Li2Na2Rb3CsTe4 (Fmm2, No. 42) / B3LYP / calculated band gap: 3.34 eV
RuO2F (Pnna, No. 52) / HSE06 hybrid DFT / calculated band gap: 2.38 eV
Pd8La2Sb (Amm2, No. 38) / r2SCAN meta-GGA / calculated band gap: 0.00 eV
V10CuAg (C2/m) / GGA-PBEsol / calculated band gap: 0.00 eV
AgCaSb (P-62m, No. 189) / HSE06 hybrid DFT / calculated band gap: 0.09 eV
SbPOF8 (P21/c, No. 14) / HSE06+D3 / calculated band gap: 7.65 eV
K2LiV5O14·5H2O (P-1) / HSE06 hybrid DFT / calculated band gap: 3.73 eV
Mo3WSe8 (P-6m2, No. 187) / HSE06 hybrid DFT / calculated band gap: 1.38 eV
C4H8MgN2O8S (P-1, No. 2) / r2SCAN+rVV10 / calculated band gap: 3.58 eV
Ir2Rh (P63/mmc, No. 194) / r2SCAN meta-GGA / calculated band gap: 0.00 eV
NiCoLaP2, (100) film, thickness ~8 Å, Y replacing the outermost La atoms / BLYP / calculated band gap: 0.00 eV
CuY3Se2 (C2/m, No. 12) / HSE06 hybrid DFT / calculated band gap: 0.00 eV
WZ indium phosphide, -1.5% (10-10) biaxial strain / optB88-vdW / calculated band gap: 0.41 eV [experiment: InP (P63mc): band gap = 1.42 eV (nanostructure, 300 K, photoluminescence)]
ScNaF4 (P4/mmm) / DD-PBE0 / calculated band gap: 10.92 eV
GaSc5N6 (C2/m, No. 12), +2% (001) biaxial strain / SCAN / calculated band gap: 0.75 eV
Cs3YU2Te6 (C2/m) / HSE06 hybrid DFT / calculated band gap: 1.15 eV